At the r2SCAN level, ScIr$_{6}$Ga$_{5}$ (Immm) shows an EFG tensor eigenvalue V$_{zz}$ for Sc of -0.27 ×10²¹ V/m², a Sc-site field-gradient asymmetry parameter of 0.54, an unsigned quadrupole coupling constant (QCC) of Sc of 1.41 MHz and a highest ν$_{NQR}$(Sc) of 0.293 MHz.
At the r2SCAN with HSE06 band edges level, a Ti self-interstitial in Ti$_{3}$GeO$_{8}$ (C222) (remark: further charges may be stable) shows a transition level (4+/3+) below E$_{c}$ of 0.82 eV.
At the r2SCAN+rVV10 level, SrPd$_{5}$ (P6/mmm) shows an atomic volume of 18.3 Å^3/atom. When it is measured, the volume is 18.37 Å³/atom (diffraction).
According to r2SCAN, Hf5Sn2C3 (R-3m) (remark: metallic, and in good metals electrons carry most of the heat) has a B/G of 1.44, a longitudinal wave velocity of 5.12 km/s, a shear wave velocity of 3.07 km/s, a v$_{m}$ of 3.40 km/s, a Debye temperature T$_{D}$ of 399 K and a minimal lattice thermal conductivity (k$_{min}$) of 0.97 W/m·K.
At the PBEsol+D3(BJ) level, SrCaO$_{2}$ (P4/nmm) (SL with (m, n) = (4, 4)) (remark: doubtful: it includes the strain energy of another functional's geometry) shows a formation energy of -3.01 eV/atom.
At the r2SCAN+rVV10 level, CsTmZnSe$_{3}$ (Cmcm) (T/K = 300) shows a median speed of heat-carrying phonons along the highest-κ direction of 1.2 km/s and a κ-weighted median phonon lifetime for transport along the most conductive direction of 10 ps.
According to r2SCAN+rVV10, a hexagonal Zr$_{5}$Si$_{3}$(0001)/trigonal Ge$_{2}$As$_{2}$Te$_{5}$(0001) junction (remark: this method failed a lab check: work of separation) has an ideal work of separation (W$_{sep}$) of 2.59 J m⁻².
According to r2SCAN, YCr6S8 (R-3) has an elastic stiffness constant C$_{11}$ of 101 GPa, an elastic stiffness constant C$_{12}$ of 34.3 GPa, an elastic stiffness constant C$_{13}$ of 50.2 GPa, an elastic stiffness constant C$_{33}$ of 174 GPa, an elastic stiffness constant C$_{44}$ of 42.0 GPa and an elastic stiffness constant C$_{14}$ of 15.6 GPa.
According to r2SCAN, the LuCu$_{4}$Al$_{8}$(310) surface (I4/mmm) has an E$_{vac}$ − E$_{F}$ of 4.28 eV.
According to r2SCAN, LiBa$_{3}$RhO$_{6}$ (C2/c) has a formation energy relative to the convex hull of 0.0 meV per atom, a crystal binding energy relative to isolated atoms of 4.96 eV/atom and a crystallographic density D$_{x}$ of 6.05 g/cm3.
At the HSE06 level, BaZn$_{3}$F$_{9}$ (P6/mmm) shows a largest sphere-integrated Zn moment magnitude of 0.12 μB and a largest sphere-integrated F moment magnitude of 0.12 μB.
According to rev-vdW-DF2, Sr$_{2}$SnSe$_{5}$ (P2$_{1}$2$_{1}$2) has an atomic volume of 27.0 Å^3/atom. Experiment gives Sr2SnSe5 (P21212) a volume of 26.99 Å³/atom (293 K, diffraction).
At the r2SCAN level, Rh3Cu2 (R-3m) shows a compression modulus of 226 GPa.
According to r2SCAN+U, Ba$_{2}$Ni$_{3}$O$_{8}$ (C2/m) (remark: without LO-TO splitting) has a top zone-centre optical mode of 659 cm-1.
At the optB88-vdW level, Zr$_{3}$Ir$_{2}$RhAl$_{3}$ (P$\bar{6}$2m) (remark: doubtful: it includes the strain energy of another functional's geometry) shows a formation energy of -0.94 eV/atom.
According to PBEsol, B$_{3}$P$_{2}$Sb (P3m1) has a min. optical phonon freq. at Γ (imag. as negative) of 122.3 cm-1, a mean phonon thermal conductivity κ$_{ph}$ at a temperature of 300 K of 146.7 W/m·K, a basal-plane (⊥ c) lattice thermal conductivity at room temperature of 180.5 W/m·K, a lattice thermal conductivity parallel to c (300 K) of 79.06 W/m·K and an average κ$_{L}$ at room temperature (isotopically pure) of 168.4 W/m·K.
At the r2SCAN level, TbRhSi$_{3}$ (I4mm) shows an Im ε$_{inter}$ at ħω = 3 eV of 18 and an Im ε$_{inter}$ at ħω = 5 eV of 8.6.
At the r2SCAN level, CaAlSiN$_{3}$ (P2$_{1}$) (T/K = 300) shows a percentage ratio of third-order to harmonic forces under classical thermal sampling of 12, a percentage contribution of four-phonon processes to the scattering of heat-carrying phonons of 3 and a tunnelling contribution as a percentage of thermal conductivity of 1.
At the r2SCAN+rVV10 shifted to the HSE06 gap level, CeSe2S (P21/m) shows a calculated blueshift of the absorption onset from the bandgap of 0.11 eV, an absorption threshold for vertical transitions at α = 10 μm⁻¹ of 1.72 eV, an absorption coefficient at 589 nm from direct transitions of 24 per μm and a limiting efficiency of a 0.5-micrometre-thick solar cell based on the direct absorption spectrum of 28.0 %.
According to r2SCAN, Hf$_{3}$Ti$_{4}$Sn$_{2}$ (C2/m) has a plasma energy of 1.54 eV, a Fermi velocity v$_{F}$ (rms) of 1.80 ×10⁵ m/s, a product of electrical resistivity ρ and carrier mean free path λ of 40.4 ×10⁻¹⁶ Ω m², a minimum plasma frequency of 1.14 eV, a maximum plasma frequency of 1.76 eV and a ρλ product along the best axis of 32.0 ×10⁻¹⁶ Ω m².
According to r2SCAN, VWB$_{3}$ (Cmcm) has a CIELAB lightness L* of 81, an a* (CIELAB colour) of 1, a b* coordinate in CIELAB colour space of 10 and a C* (CIELAB color) of 10.
At the r2SCAN level, Sr$_{2}$Mg$_{6}$In$_{3}$ (P$\bar{6}$2m) shows an Im ε$_{inter}$ at ħω = 0.5 eV of 100, an Im ε$_{inter}$ at ħω = 0.75 eV of 56, an Im ε$_{inter}$ at ħω = 1 eV of 31, an Im ε$_{inter}$ at ħω = 1.25 eV of 25, an Im ε$_{inter}$ at ħω = 1.5 eV of 21 and an Im ε$_{inter}$ at ħω = 2 eV of 14.
At the PBEsol level, LiBi2NbO6 (R3) shows a static ε$_{r}$ of 32.2.
According to r2SCAN, YNiCu$_{2}$Ga$_{4}$ (R$\bar{3}$m) has an ε$_{1}$ at 633 nm of 3.4 and an imaginary part of the relative permittivity at 633 nm of 17.
According to r2SCAN, Mg3Ni2In4 (C2/m) has an ε$_{1}$ at 633 nm of -13 and an imaginary part of the relative permittivity at 633 nm of 24.
At the r2SCAN+U+rVV10 level, CuAu$_{2}$InO$_{6}$ (C2/c) shows a formation energy relative to the convex hull of 64 meV per atom, a crystallographic density D$_{x}$ of 8.75 g/cm3 and a DFT+SOC formation energy of -0.721 eV/atom.
According to r2SCAN+rVV10, LiCuCl$_{4}$ (P2$_{1}$/c) has a formation energy relative to the convex hull of 43 meV per atom, a crystal binding energy relative to isolated atoms of 2.94 eV/atom and a crystallographic density D$_{x}$ of 2.89 g/cm3.
According to r2SCAN, from the optical spectrum, Pd$_{2}$PtAl$_{6}$ (P4/mmm) has a Drude plasma frequency of 6.91 eV.
At the r2SCAN level, Cs$_{2}$K$_{2}$OCl$_{2}$ (I4/mmm) (remark: without LO-TO splitting) shows a top zone-centre optical mode of 278 cm-1.
At the r2SCAN level, Na$_{2}$Se$_{2}$O$_{7}$ (P$\bar{1}$) (T/K = 300) shows an upper cut-off frequency enclosing 50% of the integrated spectral thermal conductivity κ(ω) for 100 nm grains of 43 cm-1 and an upper cut-off frequency enclosing 90% of the integrated spectral thermal conductivity κ(ω) for 100 nm grains of 349 cm-1.
At the PET-OMat-S (machine-learned potential) level, Ti$_{3}$MoAl$_{2}$C$_{2}$ (P3m1) shows a compression modulus of 148 GPa.
At the r2SCAN+rVV10 level, PdTe2 (Cmce) (remark: elastically unstable) shows an elastic stiffness constant C$_{44}$ of -3.7 GPa, an elastic stiffness constant C$_{55}$ of 27.0 GPa and an elastic stiffness constant C$_{66}$ of 25.4 GPa.